Computed values

Measurements on LiBr (Fm-3m) find a linear thermal expansion coefficient of 48.9 10⁻⁶/K (NaCl structure, 300 K, dilatometer), a Grüneisen parameter of 1.88 (NaCl structure, 298 K, thermal expansion data), a heat capacity of 11.69 cal/(mol K) (298 K) and a standard entropy of 74.3 J/(mol K) (298 K). PBEsol gives rock-salt LiBr (space group Fm-3m) a mean linear expansion coefficient α at 300 K of 43.51 ppm/°C, a Grüneisen coefficient at a temperature of 300 K of 1.917, a heat capacity at constant pressure (300 K) of 50.62 J/(mol K) and a third-law entropy at 298.15 K of 71.86 J/(mol K).
r²SCAN, harmonic, at constant volume gives Cu₂O₄SiZn (space group C222, no. 21) (element: Cu) a harmonic vibrational heat capacity at 298 K calculated with r2SCAN of 144.8 J/(mol K).
When Mo3Si (Pm-3n) is measured, the linear thermal expansion coefficient is 7.11 10⁻⁶/K (cubic), the heat capacity is 93.12 J/(mol K) (295.99 K) and the standard entropy is 106.3 J/(mol K) (single crystal, 298 K). PET-OMAD-S (machine-learned potential) predicts that Cr3Si-type trimolybdenum silicide (Mo3Si) has a mean linear expansion coefficient α at 300 K of 5.594 ppm/°C, a Grüneisen coefficient at a temperature of 300 K of 1.611, a heat capacity at constant pressure (300 K) of 89.96 J/(mol K) and a third-law entropy at 298.15 K of 98.16 J/(mol K).
r²SCAN, harmonic gives YPt2Be2C (space group I4/mmm) an upper-to-lower edge frequency ratio of the lowest phonon band gap (r2SCAN, 1 if no gap) of 1.13, a zero-point energy (ZPE) calculated with r2SCAN of 58.8 meV/atom and a lattice vibrational entropy (r2SCAN, T = 298 K) of 157.8 J/(mol K).
a learned potential, quasi-harmonic to first order, at constant pressure, on a structure that the potential relaxed and DFT didn't gives Bi₅Gd₃Ti (space group P6₃/mcm, no. 193) a constant-pressure heat capacity at 300 K from a machine-learning potential of 225.9 J/(mol K).
PET-OMAD-S (machine-learned potential) gives ordered Zr₀.₅Hf₀.₅O₂ (space group I4₁/a, no. 88) a lowest q = 0 optical phonon frequency ν_opt (minus sign if imaginary) of 89.62 cm-1, a mean linear expansion coefficient α at 300 K of 10.52 ppm/°C, a linear thermal expansivity normal to the c-axis at 300 K of 8.365 ppm/°C, a CTE ∥ c at 300 K of 14.83 ppm/°C, a Grüneisen coefficient at a temperature of 300 K of 1.926 and a heat capacity at constant pressure (300 K) of 58.41 J/(mol K).
PBEsol gives CdSeTeZn (space group P3m1, no. 156) a third-law entropy at 298.15 K of 173.48 J/(mol K).
a learned potential, harmonic, on a structure that the potential relaxed and DFT didn't gives InK₂Li₃Te₄ (space group P4₂/nnm, no. 134) (element: K) an upper edge divided by lower edge of the lowest-frequency gap in the phonon spectrum computed with a machine-learning force field (1 without a gap) of 1.18, a zero-point vibrational energy (ZPVE) from a machine-learning interatomic potential of 28.1 meV/atom, a MLIP vibrational entropy S_vib at 298 K of 403 J/(mol K) and a potassium phonon band centre from a machine-learned interatomic potential of 77 cm-1.
PBEsol predicts that NbP (niobium phosphide) (space group I4₁md, no. 109) (at 12 GPa) has a lowest q = 0 optical phonon frequency ν_opt (minus sign if imaginary) of 199.2 cm-1, a mean linear expansion coefficient α at 300 K of 3.989 ppm/°C, a Grüneisen coefficient at a temperature of 300 K of 1.279, a heat capacity at constant pressure (300 K) of 41.60 J/(mol K) and a third-law entropy at 298.15 K of 38.74 J/(mol K).
PBEsol gives BaMg₂Sb₂ (space group P-3m1, no. 164) a lowest q = 0 optical phonon frequency ν_opt (minus sign if imaginary) of 69.81 cm-1, a mean linear expansion coefficient α at 300 K of 13.37 ppm/°C, a linear thermal expansivity normal to the c-axis at 300 K of 11.78 ppm/°C, a CTE ∥ c at 300 K of 16.54 ppm/°C, a Grüneisen coefficient at a temperature of 300 K of 1.264 and a heat capacity at constant pressure (300 K) of 121.15 J/(mol K).
Experiment gives Ni3S2 (R32) a heat capacity of 117.74 J/(mol K) (298 K) and a standard entropy of 32 cal/(mol K) (298 K, includes extrapolation below 51 K, low-temperature calorimetry). PBEsol predicts that heazlewoodite (nickel subsulfide) (Ni3S2) has a lowest q = 0 optical phonon frequency ν_opt (minus sign if imaginary) of 193.8 cm-1, a mean linear expansion coefficient α at 300 K of 10.19 ppm/°C, a Grüneisen coefficient at a temperature of 300 K of 1.560, a heat capacity at constant pressure (300 K) of 113.05 J/(mol K) and a third-law entropy at 298.15 K of 122.10 J/(mol K).
a learned potential, quasi-harmonic to first order, at constant pressure, on a structure that the potential relaxed and DFT didn't gives ScNb4GaSi3 (space group P-1) a constant-pressure heat capacity at 300 K from a machine-learning potential of 199.8 J/(mol K).
PBEsol predicts that antifluorite rubidium telluride (Rb2Te) has a lowest q = 0 optical phonon frequency ν_opt (minus sign if imaginary) of 71.89 cm-1, a mean linear expansion coefficient α at 300 K of 28.01 ppm/°C, a Grüneisen coefficient at a temperature of 300 K of 1.312, a heat capacity at constant pressure (300 K) of 76.62 J/(mol K) and a third-law entropy at 298.15 K of 166.92 J/(mol K).
PBEsol, harmonic predicts that Ca₂LiPd₂ (space group Immm, no. 71) has a ratio of upper to lower edge frequency of the lowest phonon band gap (PBEsol, 1 if no gap) of 1.26, a ZPE (PBEsol) of 31.0 meV/atom, a S_vib (298 K, PBEsol) of 177.0 J/(mol K) and a PBEsol harmonic phonon heat capacity CV at 298 K of 116.5 J/(mol K).
r²SCAN, harmonic gives LaNaSe₂ (space group R-3m, no. 166) (element: Na) an upper-to-lower edge frequency ratio of the lowest phonon band gap (r2SCAN, 1 if no gap) of 1, a zero-point energy (ZPE) calculated with r2SCAN of 22.2 meV/atom, a lattice vibrational entropy (r2SCAN, T = 298 K) of 162.8 J/(mol K), an average vibrational frequency of Na (r2SCAN) of 127 cm-1, a mean force constant of Na (r2SCAN) of 23 N/m and a r2SCAN rms vibrational amplitude of Na per Cartesian direction at 0 K of 0.078 Å.
a learned potential, harmonic, at constant volume, on a structure that the potential relaxed and DFT didn't gives ullmannite-type PdSSb a harmonic heat capacity at 298 K by a learned potential of 69.9 J/(mol K).
PBEsol, harmonic, at constant volume predicts that LaRuSi₃ (space group I4mm, no. 107) has a PBEsol harmonic phonon heat capacity CV at 298 K of 112.0 J/(mol K).
PET-OMAD-S (machine-learned potential) predicts that MoW₂ (space group I4/mmm, no. 139) has a third-law entropy at 298.15 K of 96.12 J/(mol K).
Experiment gives WC (P-6m2) a Sommerfeld coefficient of 0.79 mJ/(mol K²). PBEsol with the coupling to phonons gives α-tungsten carbide a linear specific heat coefficient of 0.82 mJ/(mol K²).
r²SCAN, harmonic gives Ca3GeN (space group Pm-3m) an upper-to-lower edge frequency ratio of the lowest phonon band gap (r2SCAN, 1 if no gap) of 1, a zero-point energy (ZPE) calculated with r2SCAN of 36.7 meV/atom, a lattice vibrational entropy (r2SCAN, T = 298 K) of 157.0 J/(mol K) and a harmonic vibrational heat capacity at 298 K calculated with r2SCAN of 113.5 J/(mol K).
In experiments on AlH3 (R-3c), the standard entropy is 30 J/(mol K) (single crystal, 298 K). PET-OMAD-S (machine-learned potential) gives AlH3 (space group R-3c) a third-law entropy at 298.15 K of 32.928 J/(mol K).
Experimentally, CuF2 (monoclinic, P21/c) has a standard entropy of 77.4 J/(mol K) (298 K) and a heat capacity of 65.6 J/(mol K) (298 K). harmonic phonons (r²SCAN, with PBEsol's Born charges) predicts that CuF₂ (copper(II) fluoride) (space group Pbca, no. 61) has an upper-to-lower edge frequency ratio of the lowest phonon band gap (r2SCAN, 1 if no gap) of 1, a zero-point energy (ZPE) calculated with r2SCAN of 51.3 meV/atom, a lattice vibrational entropy (r2SCAN, T = 298 K) of 72.0 J/(mol K) and a harmonic vibrational heat capacity at 298 K calculated with r2SCAN of 63.0 J/(mol K).
When KH (Fm-3m) is measured, the linear thermal expansion coefficient is 39 10⁻⁶/K (293 to 673 K) and the heat capacity is 37.9 J/(mol K) (298 K). PBEsol gives B1 potassium hydride (KH) (remark: doubtful) a mean linear expansion coefficient α at 300 K of 36.23 ppm/°C, a Grüneisen coefficient at a temperature of 300 K of 1.134, a heat capacity at constant pressure (300 K) of 39.18 J/(mol K) and a third-law entropy at 298.15 K of 50.34 J/(mol K).
PBEsol gives In2AlAs3 (space group P-3m1) a lowest q = 0 optical phonon frequency ν_opt (minus sign if imaginary) of 49.85 cm-1, a mean linear expansion coefficient α at 300 K of 18.20 ppm/°C, a Grüneisen coefficient at a temperature of 300 K of 2.155, a heat capacity at constant pressure (300 K) of 152.22 J/(mol K) and a third-law entropy at 298.15 K of 249.12 J/(mol K).
PET-OMAD, quasi-harmonic to first order, at constant pressure (on a structure that the potential relaxed and DFT didn't) gives Ba2ZnBi2 (space group Ibam) a constant-pressure heat capacity at 300 K from a machine-learning potential of 126.5 J/(mol K).
PET-OMAD-S (machine-learned potential) predicts that AlNbRu₂ (space group P4/mmm, no. 123) has a third-law entropy at 298.15 K of 105.96 J/(mol K).
When KCl (Fm-3m) is measured, the linear thermal expansion coefficient is 36 10⁻⁶/K (293 to 333 K), the Grüneisen parameter is 1.39, the heat capacity is 51.7 J/(mol K) (rocksalt) and the standard entropy is 82.68 J/(mol K) (298 K). PBE gives rock-salt potassium chloride (KCl) a mean linear expansion coefficient α at 300 K of 40.62 ppm/°C, a Grüneisen coefficient at a temperature of 300 K of 1.615, a heat capacity at constant pressure (300 K) of 51.58 J/(mol K) and a third-law entropy at 298.15 K of 85.50 J/(mol K).
In experiments on BP (F-43m), the linear thermal expansion coefficient is 2.9 10⁻⁶/K (300 K), the heat capacity is 29.6 J/(mol K) (300 K) and the standard entropy is 6.4 cal/(mol K) (cubic, 298 K). PET-OMAD-S (machine-learned potential) gives zinc-blende BP (space group F-43m) a mean linear expansion coefficient α at 300 K of 2.808 ppm/°C, a Grüneisen coefficient at a temperature of 300 K of 0.619, a heat capacity at constant pressure (300 K) of 30.26 J/(mol K) and a third-law entropy at 298.15 K of 21.50 J/(mol K).
PET-OMAD-S (machine-learned potential) gives AlAu₂Ti (space group Fm-3m, no. 225) a lowest q = 0 optical phonon frequency ν_opt (minus sign if imaginary) of 78.53 cm-1, a mean linear expansion coefficient α at 300 K of 14.70 ppm/°C, a Grüneisen coefficient at a temperature of 300 K of 2.582, a heat capacity at constant pressure (300 K) of 98.40 J/(mol K) and a third-law entropy at 298.15 K of 171.48 J/(mol K).
When Al2Cu (I4/mcm) is measured, the linear thermal expansion coefficient is 16.1 10⁻⁶/K and the heat capacity is 73.56 J/(mol K) (290 to 373 K, mean over 17-100 C). PET-OMAD-S (machine-learned potential) gives θ-Al₂Cu a lowest q = 0 optical phonon frequency ν_opt (minus sign if imaginary) of 133.2 cm-1, a mean linear expansion coefficient α at 300 K of 18.21 ppm/°C, a linear thermal expansivity normal to the c-axis at 300 K of 17.31 ppm/°C, a CTE ∥ c at 300 K of 20.01 ppm/°C, a Grüneisen coefficient at a temperature of 300 K of 2.093 and a heat capacity at constant pressure (300 K) of 71.43 J/(mol K).
In experiments on ZrH2 (I4/mmm), the linear thermal expansion coefficient is 9.3 10⁻⁶/K (polycrystal, 297 to 573 K, X-ray diffraction), the heat capacity is 30.96 J/(mol K) (298 K) and the standard entropy is 35.02 J/(mol K) (298 K). PBEsol predicts that epsilon-zirconium dihydride (ZrH2) has a lowest q = 0 optical phonon frequency ν_opt (minus sign if imaginary) of 1069 cm-1, a mean linear expansion coefficient α at 300 K of 5.362 ppm/°C, a Grüneisen coefficient at a temperature of 300 K of 1.217, a heat capacity at constant pressure (300 K) of 29.679 J/(mol K) and a third-law entropy at 298.15 K of 33.84 J/(mol K).
a learned potential, harmonic, on a structure that the potential relaxed and DFT didn't gives NbSnTi (space group Cmcm, no. 63) (element: Sn) an upper edge divided by lower edge of the lowest-frequency gap in the phonon spectrum computed with a machine-learning force field (1 without a gap) of 1, a zero-point vibrational energy (ZPVE) from a machine-learning interatomic potential of 32.7 meV/atom, a MLIP vibrational entropy S_vib at 298 K of 94.5 J/(mol K), a tin phonon band centre from a machine-learned interatomic potential of 138 cm-1 and a √⟨u²⟩ per Cartesian direction for Sn at T = 298 K (machine-learned force field) of 0.071 Å.